DFT results

| Compound | Space group | System | lab value | Theory | Calculated bandgap energy [eV] |
|---|---|---|---|---|---|
| BeHfSe$_2$ | P6$_3$mc | - | - | HSE06 | 0.7 |
| CaIrO3-type magnesium metasilicate | - | - | MgSiO3 (enstatite, Pbca): band gap 8.8 eV (300 K, normal-incidence specular reflectance) | r2SCAN+rVV10 | 6.1 |
| Ca$_2$PdZn$_2$P$_3$ | P6$_3$/mmc | - | - | HSE06 | 0.0 |
| Y$_3$Ir | Cmcm | external pressure of 6 GPa | Y3Ir (Pnma) at ambient pressure: band gap 0 eV (metallic, no gap) | TM | 0.0 |
| ScAlSi | Cmcm | - | - | r²SCAN | 0.0 |
| ScMg$_4$Au$_5$ | P4/mmm | - | - | r²SCAN | 0.0 |
| magnesium hafnate | R3c | - | - | G0W0 with spin-orbit coupling | 7.6 |
| Ca2Ta2O7 | C2 | - | - | r2SCAN0 | 6.1 |
| K$_5$AuPoO$_2$ | P4/mmm | - | - | HSE06 | 2.3 |
| HfRhSr2O6 | C2/m | - | - | HSE06 | 0.5 |
| TaO2Br | Cmcm | - | - | DD-RSH-CAM with spin-orbit coupling | 4.0 |
| In$_4$Al$_4$Se$_7$S | Pm | - | - | HSE12 | 1.5 |